Simulation summary

Compound	Symmetry	System	Functional	Result	measured
GaAl2P2As	I-4m2, no. 119	-	HSE06@PBE	calculated lowest direct bandgap 2.454 eV	-
W9Ce2O27	Pmmm, no. 47	-	r2SCAN meta-GGA	density 7.64 g/cm^3; energy of cohesion 6.62 eV/atom; DOS at the Fermi level 0.168 per eV per atom	-
AlSrLiSb2	I-4m2, no. 119	-	r2SCAN meta-GGA	clamped-ion dielectric permittivity ε(∞) 11.73	-
rhombohedral cesium triiodogermanate	-	compare: elements	DFT-LDA	LDA equilibrium volume 38.34 Å³/atom; E_form calculated within the LDA -0.840 eV/atom	volume 42.79 Å³/atom (293 K, diffraction)